Calculated properties

According to PET-OMat-S (machine-learned potential), Au6InSn (Fm-3m) has an atomic volume of 19 Å^3/atom.
According to r²SCAN, ThGe (Fm-3m) has an atomic volume of 28 Å^3/atom. In experiments on it, the volume is 27.45 Å³/atom (diffraction).
At the r²SCAN level, La6Ir4Pd (I-42m) shows an unscreened plasma frequency of 3.03 eV, a root-mean-square Fermi velocity of 3.98 ×10⁵ m/s, a ρλ of 22.8 ×10⁻¹⁶ Ω m², a minimum plasma frequency of 2.71 eV, a maximum plasma frequency of 3.18 eV and a ρ0λ along the best axis of 21.1 ×10⁻¹⁶ Ω m².
According to HSE06, Ba4Cr2TaS9 (P321) has a computed band gap Eg of 1.2 eV.